Calculated properties

Compound; Symmetry; Theory; Remark; Result; experiment
CdPb2O2Br2 (010); C2/m, no. 12; r2SCAN; -; adsorption energy of whole NH3 in r2SCAN -0.73 eV; -
amorphous Si–La–Ca–O–N (24.4 at.% Si, 8.5 at.% La, 7.7 at.% Ca, 39.1 at.% O and 20.2 at.% N); -; r2SCAN; a learned potential made the glass; static dielectric constant 12.122; -
Hf2AlC MAX phase; P63/mmc; AM05; -; volume 16.2 Å³ per atom; -
In3Pt3Sr; P6_3/m, no. 176; r2SCAN; -; "electrons per atom (filled shells, Pt 5d) 9.2; band centre from the Fermi level (filled shells, Pt 5d) -3.17 eV; electrons per atom (filled shells, In 5s) 1.3; band centre from the Fermi level (filled shells, In 5s) -5.75 eV; electrons per atom (filled shells, In 5p) 1.9; band centre from the Fermi level (filled shells, In 5p) -3.22 eV"; -
VNb4Ta4; I4/mmm, no. 139; r2SCAN; -; states at the Fermi level 1.09 per eV per atom; -
TlCoPuS3; P21/m; r2SCAN; -; "energy above hull 55 meV/atom; cohesive energy 4.30 eV/atom; density 6.56 g/cm³; formation energy with spin-orbit coupling -1.120 eV/atom"; -
Th2N2Te; I4/mmm; r2SCAN, at 300 K with vibrations; -; volume at 300 K with vibrations by r2SCAN 22.42 Å³ per atom; volume = 21.81 Å³/atom (diffraction)
tritin tetroxide; P2_1/c, no. 14; r2SCAN; -; "shear modulus 28 GPa; Young's modulus 65 GPa"; -